Q: What does MACE-MPA-0 (machine-learned potential) give for Ti$_{2}$RuNiP$_{2}$ in I-42d (remark: without LO-TO splitting)?
A: The highest phonon wavenumber at q = 0 (without LO–TO splitting) is 332 1/cm.

Q: What does r2SCAN give for InGa$_{5}$N$_{6}$ in P3m1 (remark: without LO-TO splitting)?
A: The highest phonon wavenumber at q = 0 (without LO–TO splitting) is 736 1/cm.

Task: estimate the r2SCAN result for BaZnO$_{2}$ in Cmcm (remark: without LO-TO splitting).
Answer: highest phonon wavenumber at q = 0 (without LO–TO splitting) 645 1/cm

Task: estimate the PBEsol result for BiSbO$_{3}$ in Pna2$_{1}$ (remark: without LO-TO splitting).
Answer: highest phonon wavenumber at q = 0 (without LO–TO splitting) 635 1/cm

Task: estimate the r2SCAN result for Zn$_{6}$SeTe$_{5}$ in R3 (remark: without LO-TO splitting).
Answer: highest phonon wavenumber at q = 0 (without LO–TO splitting) 193 1/cm

Q: What does r2SCAN give for AgTlSSe in I2$_{1}$2$_{1}$2$_{1}$ (remark: without LO-TO splitting)?
A: The highest phonon wavenumber at q = 0 (without LO–TO splitting) is 259 1/cm.

Task: estimate the r2SCAN result for GaVO$_{4}$ in P-1 (remark: without LO-TO splitting).
Answer: highest phonon wavenumber at q = 0 (without LO–TO splitting) 853 1/cm

Q: What does MACE-MPA-0 (machine-learned potential) give for ordered MgTe$_{0.2}$Se$_{0.8}$ in Immm (remark: without LO-TO splitting)?
A: The highest phonon wavenumber at q = 0 (without LO–TO splitting) is 292 1/cm.

Q: What does r2SCAN give for Zn2CrN3 in Cmc21 (remark: without LO-TO splitting)?
A: The highest phonon wavenumber at q = 0 (without LO–TO splitting) is 806 1/cm.

Task: estimate the HSE06 result for Ti$_{5}$Si in Cmmm (remark: without LO-TO splitting).
Answer: highest phonon wavenumber at q = 0 (without LO–TO splitting) 337 1/cm

Task: estimate the PET-OMAD-S (machine-learned potential) result for ordered Sc$_{0.375}$Ga$_{0.25}$Al$_{0.375}$N in Cmm2 (remark: without LO-TO splitting).
Answer: highest phonon wavenumber at q = 0 (without LO–TO splitting) 735 1/cm

Q: What does r2SCAN give for Sr$_{6}$Nb$_{2}$O$_{11}$ in P1 (remark: without LO-TO splitting)?
A: The highest phonon wavenumber at q = 0 (without LO–TO splitting) is 778 1/cm.

Task: estimate the PBEsol result for ordered Cd$_{0.2}$Zn$_{0.8}$Se$_{0.4}$Te$_{0.6}$ in R3m (remark: without LO-TO splitting).
Answer: highest phonon wavenumber at q = 0 (without LO–TO splitting) 223 1/cm

Q: What does PBEsol give for Na4ZnAs2 in R-3m (-1.6% biaxial strain in the (0001) plane) (remark: without LO-TO splitting)?
A: The highest phonon wavenumber at q = 0 (without LO–TO splitting) is 333 1/cm.

Task: estimate the r2SCAN+U result for Li$_{2}$MnBr$_{4}$ in Cmmm (remark: without LO-TO splitting).
Answer: highest phonon wavenumber at q = 0 (without LO–TO splitting) 312 1/cm

Task: estimate the PET-OMAD-S+D3(BJ) (machine-learned potential) result for Hg2Cd2Se3Te in Pm (-1.5% biaxial strain in the (100) plane) (remark: without LO-TO splitting).
Answer: highest phonon wavenumber at q = 0 (without LO–TO splitting) 205 1/cm

Task: estimate the PBEsol result for YVN$_{2}$ in P6$_{3}$/mmc (lattice parameters set to YNbN$_{2}$ values) (remark: without LO-TO splitting).
Answer: highest phonon wavenumber at q = 0 (without LO–TO splitting) 609 1/cm

Task: estimate the r2SCAN+U result for Na$_{4}$Ni(P$_{2}$O$_{7}$)F$_{2}$ in Imma (remark: has imaginary modes; without LO-TO splitting).
Answer: highest phonon wavenumber at q = 0 (without LO–TO splitting) 1189 1/cm

Q: What does HSE06 give for NbS in P-6m2 (-2% biaxial strain in the (10-10) plane) (remark: without LO-TO splitting)?
A: The highest phonon wavenumber at q = 0 (without LO–TO splitting) is 400 1/cm.

Experiment gives MnSi (P213) a highest zone-centre phonon of 450.9 cm⁻¹ (B20 cubic, single crystal, 40 K, inelastic neutron scattering).
Q: What does r2SCAN give for B20 MnSi in P2$_{1}$3 (remark: without LO-TO splitting)?
A: The highest phonon wavenumber at q = 0 (without LO–TO splitting) is 447 1/cm.

Q: What does PBEsol give for Ga2B5N6P in R3m (remark: without LO-TO splitting)?
A: The highest phonon wavenumber at q = 0 (without LO–TO splitting) is 1200 1/cm.

Task: estimate the PBEsol result for K2S3 in Cmc21 (+2.4% uniaxial strain along [100]) (remark: without LO-TO splitting).
Answer: highest phonon wavenumber at q = 0 (without LO–TO splitting) 449 1/cm

Q: What does r2SCAN give for Ge$_{7}$S$_{5}$Se$_{2}$ in R-3m (remark: without LO-TO splitting)?
A: The highest phonon wavenumber at q = 0 (without LO–TO splitting) is 253 1/cm.

Q: What does PBEsol give for ordered Hf$_{2}$CSi$_{0.5}$Ge$_{0.5}$ in P-6m2 (remark: without LO-TO splitting)?
A: The highest phonon wavenumber at q = 0 (without LO–TO splitting) is 599 1/cm.